- hexagonal Ba12Cl5F19 (space group P-62m): r2SCAN elastic constant (C11) 89.6 GPa, elastic constant (C12) 45.0 GPa, elastic constant (C13) 38.0 GPa, elastic constant (C33) 81.9 GPa, elastic constant (C44) 20.5 GPa
- monoclinic Cs2SrSnGeS4 (space group Cm): mBJ mean electron effective mass 0.61 m_e
- rhombohedral Mo13Se25 (space group R3): r2SCAN bulk modulus 34 GPa
- tetragonal Ba4OF6 (space group P4_2/nmc): r2SCAN strongest infrared line 176 cm-1, strongest infrared line's intensity 673 km/mol, total infrared intensity 3140 km/mol, highest polar longitudinal frequency 401 cm-1
- rhombohedral Bi2Te3 (space group R-3m), +3% uniaxial strain along [11-20]: SevenNet-l3i5+D3(BJ) (machine-learned potential) energy relative to the unstrained cell 2.941 meV/atom, uniaxial stress, positive in tension 0.933 GPa
- monoclinic KSi2P3 (space group C2/c), P-on-Si antisite, Wyck. 8f, x/a = 0.22, y/b = 0.44, z/c = 0.63: r2SCAN with HSE06 band edges transition level above valence band (+1/0) 1.60 eV, transition level below conduction band (+1/0) 0.08 eV
- MoTaS4 (space group Pmmn): mBEEF calculated band gap 0.00 eV
- gamma-CuI (space group F-43m): SOGGA (remark: without LO-TO splitting) highest zone-center phonon frequency 151 cm-1; vs measured: highest zone-centre phonon = 133.3 cm⁻¹ (zinc blende (gamma), single crystal, 10 K, first-order Raman scattering)
- triclinic Mg3Zr2TaZn3Sn3 (space group P-1), P-1 ordering, 56% unlike pairs: r2SCAN volume 19.0 Å³/atom
- monoclinic C12H6Br2Cu2FeN8 (100) (space group C2/c), Cu termination above C: r2SCAN+rVV10 tensile surface stress averaged over directions -0.2 N/m
- tetragonal Mg2HfZr3In6 (space group I4mm), at 1.5 GPa: r2SCAN change in volume -1.811 %
- Ni3PtSi4 (space group Pmm2): r2SCAN states at Fermi level with spin-orbit coupling 0.25 per eV per atom, cohesive energy with spin-orbit coupling 5.10 eV/atom